Calculated properties

At the r2SCAN+U level, FeSc₃O₆ (Pna2₁, No. 33) shows a density of 3.98 g/cm³ and an energy above competing phases of 47 meV/atom.
According to B3LYP, lithium fluoride has a static dielectric constant of 11.0. In the lab, LiF (Fm-3m) shows a static permittivity of 8.9.